Calculated properties

TiGeO4 [P21/c] was studied in r²SCAN + SOC, where its undoped carriers of each sign (900 K) equals 1.1e+15 per cm³.
Within HSE06 + SOC, electrons in HgTeO3 [P-1] is found to have a Seebeck coefficient at 300 K (doping 1e+18 per cm³) of -560 μV/K, a Seebeck coefficient at 300 K (doping 1e+19 per cm³) of -363 μV/K, a Seebeck coefficient at 300 K (doping 1e+20 per cm³) of -182 μV/K and a Seebeck coefficient at 300 K (doping 1e+21 per cm³) of -54 μV/K.
Y<sub>3</sub>InO [C2/c] was studied in DFT (r2SCAN), where its bulk modulus equals 66 GPa.
NbS<sub>2</sub> [P6<sub>3</sub>mc] was studied in r²SCAN+rVV10, where its plasma frequency equals 1.74 eV, its rms Fermi velocity equals 2.07 ×10⁵ m/s, its resistivity times mean free path equals 44.7 ×10⁻¹⁶ Ω m², its lowest plasma frequency equals 1.26 eV, its highest plasma frequency equals 1.94 eV and its resistivity times mean free path along best axis equals 34.7 ×10⁻¹⁶ Ω m².
Within DFT (r2SCAN), MgHfZnGa [Pmmm] is found to have an interband ε2 (3 eV) of 18 and an interband ε2 (5 eV) of 9.9.
F substituting for O (F<sub>O</sub>) in Sr<sub>2</sub>Hf<sub>3</sub>O<sub>8</sub> [C2/m] (site 8j at 0.1 0.22 0.89) was studied in r²SCAN with HSE06 band edges (remark: further charges may be stable), where its emission width at 300 K (hole capture at charge 0) equals 0.71 eV.
Sr<sub>3</sub>Ce<sub>2</sub>ThN<sub>6</sub> [C2/m] was studied in r²SCAN shifted to the HSE06 gap, where its computed onset above band gap equals 0.06 eV, its onset of direct absorption at 10 per μm equals 2.38 eV, its direct absorption at 589 nm equals 1.6 per μm and its efficiency of an ideal solar cell 0.5 μm thick by direct absorption equals 20.2 %.
Ag<sub>5</sub>(SeO<sub>4</sub>)F<sub>2</sub> [Amm2] was studied in DFT (r2SCAN), where its unscreened plasma energy of free electrons equals 2.73 eV, its least unscreened plasma energy over polarisations equals 1.66 eV, its lowest plasmon equals 1.61 eV, its interband onset equals 3.09 eV, its width of clear window above plasmon equals 1.48 eV and its sunlight absorbed by an opaque piece equals 70 %.
Within DFT (r2SCAN), the (10-11) surface plane of rosiaite-type CaSb<sub>2</sub>O<sub>6</sub> is found to have a surface energy of 1.06 J/m2.
Within r²SCAN + SOC, CoCrN<sub>2</sub> [R3m] is found to have an orbital moments (spins along c, Cr) of -0.016 μB, an orbital moments (spins along a, Co) of 0.055 μB and an orbital moments (spins along a, Cr) of -0.015 μB.
Bi<sub>2</sub>MgSnO<sub>6</sub> [R3] was studied in DFT (r2SCAN) (remark: signs depend on the cell's orientation), where its piezoelectric strain coefficient (d11) equals 0.9 pC/N, its piezoelectric strain coefficient (d14) equals 12.0 pC/N, its piezoelectric strain coefficient (d15) equals 106 pC/N, its piezoelectric strain coefficient (d22) equals 42.3 pC/N, its piezoelectric strain coefficient (d31) equals 6.7 pC/N and its piezoelectric strain coefficient (d33) equals 14.6 pC/N.
Cu<sub>2</sub>ZnI<sub>4</sub> [I-42m] (-1% uniaxial strain along [100]) was studied in hybrid DFT (HSE06), where its computed smallest direct gap equals 3.069 eV. In the lab, Cu2ZnI4 (I-42m) shows a band gap of 3.1 eV (film, optical absorption).
KLaAu<sub>2</sub>Sb<sub>2</sub> [P-3m1] was studied in hybrid DFT (HSE06), where its computed band gap equals 0.00 eV.
BaAsSe3 [P21/c] was studied in r²SCAN+rVV10, where its quadrupole coupling size (As) equals 5.72 MHz and its highest NQR line (As) equals 3.21 MHz.
Within DFT (r2SCAN), Ba3Pt3Zn [Cmcm] is found to have a resistivity times mean free path along worst axis of 46.1 ×10⁻¹⁶ Ω m².
Within r²SCAN+rVV10, Cs<sub>6</sub>H<sub>2</sub>ClF<sub>3</sub> [C2/m] is found to have a mean Bader charge (Cs) of 0.84 e, a mean Bader charge (H) of -0.76 e, a mean Bader charge (Cl) of -0.84 e and a mean Bader charge (F) of -0.89 e.
Al<sub>2</sub>Se<sub>5</sub> [C2/m] was studied in hybrid DFT (HSE06), where its electronic permittivity equals 7.89, its refractive index equals 2.81, its birefringence equals 1.265, its reflectance below the gap equals 0.226 and its electronic polarisability equals 29.1 Å³ per formula unit.
Within DFT (PBEsol), the (1 0 0) surface plane of TaNb<sub>2</sub>Si<sub>2</sub> [P4/mbm] (6.7 Å film) is found to have a computed band gap of 0.00 eV.
Sc on Si's site next to vanadium (V, which isn't a vacancy) on Si's site in 4H-SiC [P63mc] was studied in hybrid DFT (HSE06), where its binding energy (positive if they attract) (Sc_Si(0) + V_Si(+1) → Sc_Si–V_Si(+1)) equals 0.42 eV, its binding energy (positive if they attract) (Sc_Si(-1) + V_Si(+1) → Sc_Si–V_Si(0)) equals 0.84 eV, its binding energy (positive if they attract) (Sc_Si(-1) + V_Si(0) → Sc_Si–V_Si(-1)) equals 0.29 eV and its binding energy (positive if they attract) (Sc_Si(-1) + V_Si(-1) → Sc_Si–V_Si(-2)) equals -0.46 eV.
Within DFT (r2SCAN), Sc<sub>2</sub>Ni<sub>2</sub>Al [C2/c] is found to have a volume of 16.0 Å³/atom.
Within r²SCAN+rVV10 shifted to the HSE06 gap, NaTlIBr [R3m] is found to have a refractive index at long wavelengths of 2.08, an electronic permittivity of 4.33, a refractive index at 589 nm of 2.18, a birefringence at long wavelengths of 0.106, a birefringence at 589 nm of 0.128 and a Abbe number of 15.
Within DFT (r2SCAN), Au<sub>2</sub>NiAl [P4/mmm] is found to have a states at the Fermi level of 0.46 per eV per atom.
Within DFT (r2SCAN), HfZrCu6 [Pmm2] is found to have a field gradient Vzz (Hf) of 11.3 ×10²¹ V/m², a field gradient's asymmetry (Hf) of 0.62, a quadrupole coupling size (Hf) of 922 MHz, a highest NQR line (Hf) of 190 MHz, a field gradient Vzz (Zr) of 5.22 ×10²¹ V/m² and a field gradient's asymmetry (Zr) of 0.64.
A missing B atom (Va<sub>B</sub>) in Mg<sub>2</sub>(BO<sub>3</sub>)F [Pnma] (in the growth that favours it most) was studied in r²SCAN with HSE06 band edges, where its formation energy with Fermi level in mid gap equals 3.94 eV.
Within DFT (r2SCAN), Ba<sub>2</sub>EuPtO<sub>6</sub> [Fm-3m] is found to have a nearest neighbours (Pt–O) of 1.98 Å, a nearest neighbours (Eu–O) of 2.24 Å and a nearest neighbours (Ba–O) of 2.98 Å.
Within r²SCAN + SOC, n-type conduction in Cu<sub>2</sub>CdSnSe<sub>2</sub>S<sub>2</sub> [Fmm2] (remark: The undoped crystal's own electrons and holes change the coefficient by 10 μV/K or more up to 10¹⁸ per cm³ at 600 K and up to 10¹⁹ at 900 K, and the second set's often at heavier doping and lower temperature too. Those values hang on the gap, and on giving electrons and holes the same relaxation time. r2SCAN usually makes a gap too narrow. HSE06 gives these bands a gap of 0.82 eV) is found to have a Seebeck coefficient at 900 K (doping 1e+18 per cm³) of -87 μV/K, a Seebeck coefficient at 900 K (doping 1e+19 per cm³) of -115 μV/K and a Seebeck coefficient at 900 K (doping 1e+20 per cm³) of -99 μV/K.
Within DFT (r2SCAN), MgIrZnSi [P-6m2] is found to have a mean Bader charge (Mg) of 1.62 e, a mean Bader charge (Ir) of -2.64 e, a mean Bader charge (Zn) of 0.17 e and a mean Bader charge (Si) of 0.86 e.
Ni<sub>3</sub>In<sub>4</sub> [C2/m] was studied in DFT (r2SCAN), where its interband ε2 (3 eV) equals 17 and its interband ε2 (5 eV) equals 6.2.
BaAu<sub>2</sub>SnS<sub>4</sub> [C222<sub>1</sub>] was studied in r²SCAN+rVV10 shifted to the HSE06 gap, where its computed onset above band gap equals 0.39 eV, its onset of direct absorption at 10 per μm equals 2.75 eV, its direct absorption at 589 nm equals 2.2 per μm and its efficiency of an ideal solar cell 0.5 μm thick by direct absorption equals 18.3 %.
In<sub>5</sub>As<sub>2</sub>PSe<sub>3</sub> [Pmm2] was studied in HSEsol, where its computed band gap equals 0.92 eV.
hexagonal GeSb<sub>4</sub>Te<sub>7</sub> was studied in r²SCAN+D4, where its bulk modulus equals 31 GPa.
Within DFT (r2SCAN), La<sub>3</sub>(TeO<sub>6</sub>)(BO<sub>3</sub>) [P6<sub>3</sub>] (at 600 K) is found to have a frequency below which heat is carried (50%) of 45 cm-1 and a frequency below which heat is carried (90%) of 173 cm-1.